Al2NP in R3m
functional: PET-OMAD-S (machine-learned potential)
lowest optical-branch frequency at the BZ center (negative for an imaginary mode): 163.3 cm^-1
αV/3 (300 K): 6.338 ppm/K
α⊥c(300 K): 9.216 ppm/K
c-axis coefficient of thermal expansion (CTE) at 300 K: 0.581 ppm/K
Grüneisen coefficient at a temperature of 300 K: 1.025
heat capacity Cp at 300 K: 76.20 J/(mol K)

Al₂CuCo in No. 225
functional: PET-OMAD-S (machine-learned potential)
lowest optical-branch frequency at the BZ center (negative for an imaginary mode): 147.0 cm^-1
αV/3 (300 K): 14.28 ppm/K
Grüneisen coefficient at a temperature of 300 K: 2.118
heat capacity Cp at 300 K: 92.08 J/(mol K)
entropy at 298.15 K: 108.76 J/(mol K)

layered NbLiO₂
functional: PBEsol
lowest optical-branch frequency at the BZ center (negative for an imaginary mode): 70.51 cm^-1
αV/3 (300 K): 11.02 ppm/K
α⊥c(300 K): 7.656 ppm/K
c-axis coefficient of thermal expansion (CTE) at 300 K: 17.73 ppm/K
Grüneisen coefficient at a temperature of 300 K: 1.585
heat capacity Cp at 300 K: 75.32 J/(mol K)

Hf2TiC3 in Immm
functional: PET-OMAD-S (machine-learned potential)
lowest optical-branch frequency at the BZ center (negative for an imaginary mode): 148.8 cm^-1
αV/3 (300 K): 6.433 ppm/K
Grüneisen coefficient at a temperature of 300 K: 1.648
heat capacity Cp at 300 K: 113.40 J/(mol K)
entropy at 298.15 K: 112.32 J/(mol K)

Heusler ScPd2Sn in Fm-3m
functional: PBEsol
lowest optical-branch frequency at the BZ center (negative for an imaginary mode): 79.38 cm^-1
αV/3 (300 K): 15.09 ppm/K
Grüneisen coefficient at a temperature of 300 K: 2.727
heat capacity Cp at 300 K: 101.08 J/(mol K)
entropy at 298.15 K: 167.04 J/(mol K)

L12 Au₃Li
functional: PET-OMAD-S (machine-learned potential)
lowest optical-branch frequency at the BZ center (negative for an imaginary mode): 90.77 cm^-1
αV/3 (300 K): 15.38 ppm/K
Grüneisen coefficient at a temperature of 300 K: 2.229
heat capacity Cp at 300 K: 97.08 J/(mol K)
entropy at 298.15 K: 154.44 J/(mol K)

AlNi₂Sc in No. 225
functional: PBEsol
lowest optical-branch frequency at the BZ center (negative for an imaginary mode): 137.6 cm^-1
αV/3 (300 K): 12.28 ppm/K
Grüneisen coefficient at a temperature of 300 K: 1.839
heat capacity Cp at 300 K: 95.08 J/(mol K)
entropy at 298.15 K: 116.56 J/(mol K)

wurtzite MgTe
functional: PBEsol
lowest optical-branch frequency at the BZ center (negative for an imaginary mode): 36.29 cm^-1
αV/3 (300 K): 3.164 ppm/K
α⊥c(300 K): 4.363 ppm/K
c-axis coefficient of thermal expansion (CTE) at 300 K: 0.764 ppm/K
Grüneisen coefficient at a temperature of 300 K: 0.295
heat capacity Cp at 300 K: 47.02 J/(mol K)

D022 Al₃Ta
functional: PBEsol
lowest optical-branch frequency at the BZ center (negative for an imaginary mode): 162.7 cm^-1
αV/3 (300 K): 8.770 ppm/K
α⊥c(300 K): 8.380 ppm/K
c-axis coefficient of thermal expansion (CTE) at 300 K: 9.550 ppm/K
Grüneisen coefficient at a temperature of 300 K: 1.560
heat capacity Cp at 300 K: 89.28 J/(mol K)
measured: linear thermal expansion coefficient 11.7 10⁻⁶/K

Ca₃NSb in No. 221
functional: PBEsol
lowest optical-branch frequency at the BZ center (negative for an imaginary mode): 112.1 cm^-1
αV/3 (300 K): 12.59 ppm/K
Grüneisen coefficient at a temperature of 300 K: 1.391
heat capacity Cp at 300 K: 115.15 J/(mol K)
entropy at 298.15 K: 151.20 J/(mol K)

LiIrIn2 in Fm-3m
functional: PBEsol
lowest optical-branch frequency at the BZ center (negative for an imaginary mode): 127.8 cm^-1
αV/3 (300 K): 13.38 ppm/K
Grüneisen coefficient at a temperature of 300 K: 2.041
heat capacity Cp at 300 K: 96.44 J/(mol K)
entropy at 298.15 K: 145.48 J/(mol K)

tetragonal InLiO₂
functional: PET-OMAD-S (machine-learned potential)
lowest optical-branch frequency at the BZ center (negative for an imaginary mode): 137.2 cm^-1
αV/3 (300 K): 3.782 ppm/K
Grüneisen coefficient at a temperature of 300 K: 0.377
heat capacity Cp at 300 K: 82.28 J/(mol K)
entropy at 298.15 K: 86.80 J/(mol K)

hcp Y
functional: PBEsol
lowest optical-branch frequency at the BZ center (negative for an imaginary mode): 87.96 cm^-1
αV/3 (300 K): 7.202 ppm/K
Grüneisen coefficient at a temperature of 300 K: 0.672
heat capacity Cp at 300 K: 25.73 J/(mol K)
entropy at 298.15 K: 44.37 J/(mol K)
measured: linear thermal expansion coefficient 10.6 10⁻⁶/K (polycrystal, 295 K, CRC Handbook value), Grüneisen parameter 1 (295 K, from tabulated expansion), heat capacity 26.5 J/(mol K) (293 K), standard entropy 44.788 J/(mol K) (α, 298 K)

Mn2B in I4/mcm
functional: PBEsol
lowest optical-branch frequency at the BZ center (negative for an imaginary mode): 242.6 cm^-1
αV/3 (300 K): 6.545 ppm/K
Grüneisen coefficient at a temperature of 300 K: 1.755
heat capacity Cp at 300 K: 60.09 J/(mol K)
entropy at 298.15 K: 51.24 J/(mol K)
measured: standard entropy 66.4 J/(mol K) (tetragonal, 298 K)

Ti₃BPb in No. 221
functional: PBEsol
lowest optical-branch frequency at the BZ center (negative for an imaginary mode): 134.4 cm^-1
αV/3 (300 K): 8.188 ppm/K
Grüneisen coefficient at a temperature of 300 K: 1.450
heat capacity Cp at 300 K: 109.10 J/(mol K)
entropy at 298.15 K: 138.85 J/(mol K)

ε-TiH₂ in No. 139
functional: PBEsol
lowest optical-branch frequency at the BZ center (negative for an imaginary mode): 1145 cm^-1
αV/3 (300 K): 5.406 ppm/K
Grüneisen coefficient at a temperature of 300 K: 1.105
heat capacity Cp at 300 K: 27.744 J/(mol K)
entropy at 298.15 K: 26.982 J/(mol K)
measured: heat capacity 30.3 J/(mol K) (298.15 K), standard entropy 29.7 J/(mol K) (298.15 K); TiH2 (Fm-3m): linear thermal expansion coefficient 12.53 10⁻⁶/K (powder, 303 to 673 K, in-situ EXAFS)